Calculated properties

r2SCANh run on antifluorite K2O finished: mean atomic volume = 21.3 Å³/atom [experimental value: volume = 22.22 Å³/atom (diffraction)]
r2SCAN meta-GGA run on rhombohedral BaLa2Pt9 in R-3m, no. 166 finished: mean atomic volume = 19.7 Å³/atom
N12 run on orthorhombic Al4P2AsSb in Amm2, no. 38, biaxial ε∥ = +0.75%, (001) plane finished: mean atomic volume = 22.5 Å³/atom
SCAN+rVV10 run on cubic CsK3AuCl3 in Pm-3m, no. 221, biaxial ε∥ = +1.5%, (111) plane finished: mean atomic volume = 35.4 Å³/atom
r2SCAN meta-GGA run on HgPd2Cu3 in P-3m1 finished: mean atomic volume = 14.0 Å³/atom
r2SCAN+rVV10 run on monoclinic InTe in C2/m, no. 12 finished: mean atomic volume = 35.5 Å³/atom [experimental value: InTe (Fm-3m): volume = 29.22 Å³/atom (diffraction)]
BLYP run on tetragonal CaPtAu2 in P4/mmm, no. 123 finished: mean atomic volume = 20.4 Å³/atom
r2SCAN meta-GGA run on cubic Laves phase ZrW2 finished: mean atomic volume = 18.5 Å³/atom [experimental value: volume = 18.40 Å³/atom (diffraction)]